Reported measurements

Nd2Co12As7 (P63/m, powder, for Nd, 2 K) was studied experimentally, and its ordered moment equals 1.6 μB.